Calculations on orthorhombic Sr₂MgPd₂Zn (Ibam) with r2SCAN meta-GGA yield a field gradient Vzz (Zn) of -0.71 ×10²¹ V/m², a field gradient's asymmetry (Zn) of 0.19, a quadrupole coupling size (Zn) of 2.09 MHz and a highest NQR line (Zn) of 0.623 MHz. Calculations on hexagonal Ti₅Si₃ (P6₃/mcm) with r2SCAN+D3 yield a formation energy of -0.83 eV/atom. When it is measured, the formation enthalpy is -577.8 kJ/mol (hexagonal). With r2SCAN+rVV10, we obtain for a film of cubic GaP(110) on rhombohedral GeSb₂Te₄(0001) a work of separation of 0.30 J/m², a shortest distance across of 3.38 Å and an interface dipole of 0.30 eV. Calculations on Sr at the Ag position in orthorhombic CaAgSb (Pnma) (under the most favorable growth conditions for the defect) with r2SCAN with HSE06 band edges (remark: further charges may be stable) yield a formation energy with Fermi level at valence band top (charge +1) of 1.88 eV and a formation energy with Fermi level at valence band top (charge 0) of 2.28 eV. Calculations on Sn3N4 (R-3m) with DFT-LDA yield a volume of 12.9 Å³/atom. Calculations on trigonal ZnGeTeO₆ (P312) with r2SCAN meta-GGA yield a volume of 10.8 Å³/atom. With r2SCAN meta-GGA, we obtain for orthorhombic Mn₂Pt₃Cu (Pmmm) a states at the Fermi level of 0.34 per eV per atom. Calculations on TaMnNi6 (P4/mmm) with GGA-PBEsol yield a formation energy of -0.24 eV/atom. With r2SCAN+rVV10 shifted to the HSE06 gap, we obtain for trigonal KCuTcCl₆ (P3̄1c) a refractive index at 589 nm (across c) of 1.06 and a refractive index at 589 nm (along c) of 1.90. Calculations on cubic PdSn₂ (Fm3̄m) with M06-SX yield a volume of 22.5 Å³/atom. As measured, PdSn2 (I41/acd) has a volume of 21.37 Å³/atom (diffraction). Calculations on monoclinic AgAuSb₄ (P2/m) with r2SCAN+rVV10 yield an absorption of a small sphere in water (400 to 700 nm) of 5.7 μm²/μm³ and an absorption of a small sphere in water (700 to 1350 nm) of 2.1 μm²/μm³. Calculations on a randomly mixed alloy of Y₀.₁In₀.₉TaO₄ (P2/c) with HSE06 hybrid DFT yield a gaps to the conduction edge at other points (zone-boundary point k = (0, 0.5, 0)) of 5.62 eV, a gaps to the conduction edge at other points (Γ) of 5.64 eV, a gaps to the conduction edge at other points (near k = (0.28, 0.37, −0.37)) of 5.68 eV and a gaps to the conduction edge at other points (near k = (0.28, 0.48, −0.26)) of 5.70 eV. Calculations on electron carriers in monoclinic AgPS₃ (C2/m) with r2SCAN + spin-orbit coupling yield a Seebeck coefficient at 300 K (doping 1e+18 per cm³) of -551 μV/K, a Seebeck coefficient at 300 K (doping 1e+19 per cm³) of -354 μV/K, a Seebeck coefficient at 300 K (doping 1e+20 per cm³) of -168 μV/K and a Seebeck coefficient at 300 K (doping 1e+21 per cm³) of -50 μV/K. With r2SCAN+rVV10, we obtain for trigonal Sn₃Sb₂Se₆ (P3̄) a permittivity at 633 nm (ε1) of 15 and a permittivity at 633 nm (ε2) of 14. Calculations on amorphous 67.6Ta₂O₅·12.6Al₂O₃·19.8ZrO₂ with r2SCAN meta-GGA (remark: a learned potential made the glass) yield a static dielectric constant of 16.235. Calculations on orthorhombic BaVN₂ (Cmce) with r2SCAN meta-GGA yield an elastic constant (C11) of 173 GPa, an elastic constant (C12) of 59.1 GPa, an elastic constant (C13) of 46.5 GPa, an elastic constant (C22) of 134 GPa, an elastic constant (C23) of 72.0 GPa and an elastic constant (C33) of 189 GPa.